[PBEsol] PuSi in Pnma: cell length a = 7.813 Å, unit-cell parameter b = 3.810 Å, unit-cell parameter c = 5.622 Å, density = 10.80 g/cm³, mean NN distance = 2.673 Å, minimum pair distance r_min around Pu sites = 2.942 Å; vs lab value: a = 7.933, b = 3.847, c = 5.727 Å (diffraction, on the paper's own axes), density 10.15 g/cm³ (FeB type, from X-ray cell)
[DD-RSH-CAM] Ba2LaBiO6 in C2/m, Bi vacancy: (3+/2+) level relative to the valence band maximum = 1.19 eV, (3+/2+) level's depth below the conduction band minimum = 3.44 eV, (-/3-) level relative to the valence band maximum = 3.07 eV, (-/3-) level's depth below the conduction band minimum = 1.56 eV, (3-/5-) level relative to the valence band maximum = 3.24 eV, (3-/5-) level's depth below the conduction band minimum = 1.39 eV
[MACE-MPA-0+D3(BJ) (machine-learned potential)] SrPdH6 in R-3m: modulus of rigidity (Hill average) = 26.20 GPa, Hill-averaged Young's modulus = 66.05 GPa, elastic stiffness c11 = 86.74 GPa, elastic stiffness c12 = 26.59 GPa, elastic stiffness c13 = 31.26 GPa, elastic stiffness c33 = 64.41 GPa
[r2SCAN] Cu2Y3GdO8 in Amm2, under uniaxial strain of +2% in the [010] direction: net magnetization = 0.50 μ_B/atom
[r2SCAN] Zr6CO2N3 in C2/m: L* value = 90, CIE a* = 0.00, colour coordinate b* = 9, C*_ab = 9
[r2SCAN] PtZr3B3 in Amm2: ΔE_f = -0.94 eV/atom
[r²SCAN+rVV10] PbSr4Cl10 in I4/m: zz component of the Sr electric-field-gradient tensor in its principal axis system = 0.051 ×10²¹ V/m², η of the EFG at Sr = 0.98, Sr quadrupolar coupling constant C_Q (absolute value) = 0.374 MHz, position of the highest-frequency peak in the strontium NQR spectrum = 0.057 MHz, zz component of the Pb electric-field-gradient tensor in its principal axis system = -0.09 ×10²¹ V/m², η of the EFG at Pb = 0.00
[r²SCAN+rVV10] orthorhombic dimolybdenum carbide (010)/monoclinic Nb2Se(001): W_sep = 2.80 J m-2, closest atomic contact across the interface = 2.14 Å, CPD = 0.794 eV